First-principles data

| formula | space group | system | lab value | functional | result |
|---|---|---|---|---|---|
| SrTe2F11 | Ibam, No. 72 | - | - | r2SCAN shifted to the HSE06 gap | calculated absorption onset relative to the band gap 0.06 eV; absorption threshold for vertical transitions at α = 10 μm⁻¹ 2.14 eV; direct contribution to the absorption coefficient at 589 nm 1.1 per μm; ideal PCE at 0.5 μm absorber thickness (direct transitions only) 16.2 % |
| Mg2Ga6Sn | Imm2, No. 44 | - | - | r²SCAN | number of electrons in occupied 5p states per Sn atom 2.1; normalized first moment of the occupied Sn 5p projected density of states about E_F -3.35 eV |
| NdCuGa3 | I4mm, No. 107 | - | - | GGA-PBEsol | formation energy per atom -0.53 eV per atom |
| lead chloride iodide (PbICl) | Pnma, No. 62 | Pb 4f7/2 core electrons | - | HSE | core-level binding energy referenced to the VBM 135.48 eV |
| MgBeSe2 | Pna2_1, No. 33 | - | - | r2SCAN with independent particles and HSE06's gap, where absorption reaches 1 per μm | photon energy at which the absorption coefficient reaches 1 μm⁻¹ 4.20 eV |
| AgCd3(CO3)4 | C2, No. 5 | - | - | HSE | maximum absolute local magnetic moment on Ag (atomic-sphere integration) 0.40 μB; maximum absolute local magnetic moment on O (atomic-sphere integration) 0.11 μB |
| D019 Mn3Ga | - | (10-10) slab | - | r²SCAN | WF 4.34 eV |
| LiScGeO4 | Pnma | - | - | r²SCAN | high-frequency dielectric constant 3.47; ionic contribution to the dielectric constant 9.63; index of refraction 1.86; birefringence magnitude 0.038; R (below E_g) 0.091; electronic polarizability 8.54 Å³ per formula unit |
| Ba3SeF3 | R-3, No. 148 | - | - | HSE | calculated energy gap 0.93 eV |
| rhombohedral zinc metagermanate (0001) on top of rhombohedral MgAl2Se4(0001) | - | - | - | r2SCAN+rVV10 | work of separation (WoS) 0.355 J/m²; shortest film–substrate distance 2.83 Å; dipole-induced potential shift at the interface 0.559 eV |
| Sm3MnGaS7 | P6_3, No. 173 | - | - | r²SCAN | u_rms of Sm along c at 298 K 0.094 Å; r.m.s. amplitude of thermal vibration of Sm transverse to the c-axis at T = 298 K 0.089 Å; u_rms of Mn along c at 298 K 0.096 Å; r.m.s. amplitude of thermal vibration of Mn transverse to the c-axis at T = 298 K 0.101 Å; u_rms of Ga along c at 298 K 0.078 Å; r.m.s. amplitude of thermal vibration of Ga transverse to the c-axis at T = 298 K 0.094 Å |
| alpha-tin(II) diphosphate | P2_1/c, No. 14 | - | - | r2SCAN + spin-orbit coupling | valence-band spin splitting 0.00 meV; k-linear spin-splitting coefficient of the valence band 0.00 eV Å; spin splitting Δ_CB 0.00 meV; spin-splitting parameter α of the conduction band 0.00 eV Å |
| CsGaS3 | P2_1/c, No. 14 | - | band gap 2.78 eV (powder, optical absorption edge) | r2SCAN+rVV10 | calculated energy gap 2.86 eV |
| Pbam Bi2Al4O9(010) on F-43m GaP(110) | - | - | - | r2SCAN+rVV10 | work of separation (WoS) 0.50 J/m²; shortest film–substrate distance 1.91 Å; dipole-induced potential shift at the interface -1.32 eV |
| AlB2-type chromium diboride | - | (10-11) slab, 3.9 Å thick layer | - | TM | magnetic moment 0.27 μB/atom |
| RbMnSe2 | I-4m2, No. 119 | - | - | r2SCAN+rVV10 | real part of the dielectric function at 633 nm 2.1; Im(ε) at 633 nm 0.61 |
| Pt2CuB | P6_3/mmc, No. 194 | - | - | r²SCAN | formation energy per atom -0.15 eV per atom |
| Ca3AsCl3 | Pm-3m | Cl vacancy | - | HSE | (+/0) thermodynamic transition level above the valence band edge 1.75 eV; (+/0) thermodynamic transition level below the conduction band edge 0.98 eV |
| mercuric sulfide (HgS) | C2/c, No. 15 | temperature: 600, bands: hse06, carriers: electrons, doping: 19 | - | AMSET without the carriers' screening of phonons (r2SCAN's bands fitted to HSE06's, with spin-orbit coupling) | AMSET electron drift mobility at T = 600 K 11 cm² V⁻¹ s⁻¹; AMSET electron mobility along the second-best axis at 600 K 8 cm² V⁻¹ s⁻¹; polar optical phonon (POP) fraction of intrinsic electron scattering at 600 K 98 %; 1/τ_POP (electrons, pure crystal, 600 K) 297.0 per ps; AMSET-calculated mobility at 600 K for an electron concentration of 10¹⁹ cm⁻³ 10 cm² V⁻¹ s⁻¹; n-type electrical conductivity from AMSET at a carrier density of 10¹⁹ cm⁻³ and T = 600 K 16 S/cm |
| double perovskite Sr2NdBiO6 | - | - | - | r²SCAN | second-order elastic constant C11 191 GPa; second-order elastic constant C12 101 GPa; second-order elastic constant C13 72.7 GPa; second-order elastic constant C22 212 GPa; second-order elastic constant C23 69.5 GPa; second-order elastic constant C33 214 GPa |
| silicon carbide (100) [F-43m] on a h-YInO3(10-10) substrate | - | - | - | r2SCAN+rVV10 with HSE06 band edges | E_v(film) - E_v(substrate) 2.39 eV; E_c(film) - E_c(substrate) 1.04 eV |
| CdGaPS | R3m, No. 160 | V_Ga | - | r2SCAN with HSE06 band edges | unpaired electron count at charge +3 0.00; unpaired electron count at charge +1 0.00; unpaired electron count at charge -2 1; unpaired electron count at charge -3 0.00 |
| Sc2Si4O11 | P-1, No. 2 | +1.6% [100] uniaxial strain, lateral dimensions fixed | - | G0W0+BSE | electron–hole binding energy of the lowest direct excitonic state 1.745 eV; energy of the first bright exciton 6.322 eV; BSE refractive index at 589 nm 1.619 |
| Pd9AgBi2 | P4/mmm, No. 123 | - | - | r²SCAN | average interband ε₂ between 800 and 2500 nm 56 |